Q: What does DFT-r2SCAN give for tetragonal EuCuSF (P4/nmm)?
A: The heat capacity at 50 K and constant volume is 32.8 J/(mol K), the heat capacity at 100 K and constant volume is 62.4 J/(mol K), the heat capacity at 200 K and constant volume is 86.0 J/(mol K), the heat capacity at 298 K and constant volume is 93.2 J/(mol K), the heat capacity at 600 K and constant volume is 98.0 J/(mol K) and the heat capacity at 1000 K and constant volume is 99.2 J/(mol K).

Task: estimate the r²SCAN+rVV10 result for Cd4BeSe5 (I-4).
Answer: heat capacity at 50 K and constant volume 96 J/(mol K), heat capacity at 100 K and constant volume 168 J/(mol K), heat capacity at 200 K and constant volume 217 J/(mol K), heat capacity at 298 K and constant volume 233 J/(mol K), heat capacity at 600 K and constant volume 245 J/(mol K) and heat capacity at 1000 K and constant volume 248 J/(mol K)

Q: What does r²SCAN+rVV10 give for Mg(H2PO4)2·2H2O (P21/c)?
A: The heat capacity at 50 K and constant volume is 38 J/(mol K), the heat capacity at 100 K and constant volume is 97 J/(mol K), the heat capacity at 200 K and constant volume is 189 J/(mol K), the heat capacity at 298 K and constant volume is 256 J/(mol K), the heat capacity at 600 K and constant volume is 370 J/(mol K) and the heat capacity at 1000 K and constant volume is 433 J/(mol K).

Task: estimate the DFT-r2SCAN result for monoclinic La4RhO7 (C2/m).
Answer: heat capacity at 50 K and constant volume 55 J/(mol K), heat capacity at 100 K and constant volume 130 J/(mol K), heat capacity at 200 K and constant volume 218 J/(mol K), heat capacity at 298 K and constant volume 256 J/(mol K), heat capacity at 600 K and constant volume 287 J/(mol K) and heat capacity at 1000 K and constant volume 295 J/(mol K)

Task: estimate the DFT-r2SCAN result for monoclinic CuAlSeS (Cc).
Answer: heat capacity at 50 K and constant volume 25.6 J/(mol K), heat capacity at 100 K and constant volume 52.0 J/(mol K), heat capacity at 200 K and constant volume 79.2 J/(mol K), heat capacity at 298 K and constant volume 88.8 J/(mol K), heat capacity at 600 K and constant volume 96.8 J/(mol K) and heat capacity at 1000 K and constant volume 98.8 J/(mol K)

Q: What does r²SCAN+U give for Na2NiO2 (Cmc21)?
A: The heat capacity at 50 K and constant volume is 12.5 J/(mol K), the heat capacity at 100 K and constant volume is 44.0 J/(mol K), the heat capacity at 200 K and constant volume is 83.0 J/(mol K), the heat capacity at 298 K and constant volume is 101.0 J/(mol K), the heat capacity at 600 K and constant volume is 117.5 J/(mol K) and the heat capacity at 1000 K and constant volume is 122.0 J/(mol K).

Q: What does r²SCAN+U give for CoMnCrO4 (P4122)?
A: The heat capacity at 50 K and constant volume is 10.5 J/(mol K), the heat capacity at 100 K and constant volume is 42.0 J/(mol K), the heat capacity at 200 K and constant volume is 99.4 J/(mol K), the heat capacity at 298 K and constant volume is 130.9 J/(mol K), the heat capacity at 600 K and constant volume is 161.7 J/(mol K) and the heat capacity at 1000 K and constant volume is 169.4 J/(mol K).

Task: estimate the DFT-r2SCAN result for eulytite (Bi4Si3O12).
Answer: heat capacity at 50 K and constant volume 80 J/(mol K), heat capacity at 100 K and constant volume 169 J/(mol K), heat capacity at 200 K and constant volume 279 J/(mol K), heat capacity at 298 K and constant volume 344 J/(mol K), heat capacity at 600 K and constant volume 426 J/(mol K) and heat capacity at 1000 K and constant volume 454 J/(mol K)
Measurements on Bi4Si3O12 (I-43d) find a heat capacity of 354.7 J/(mol K) (single crystal, 298 K).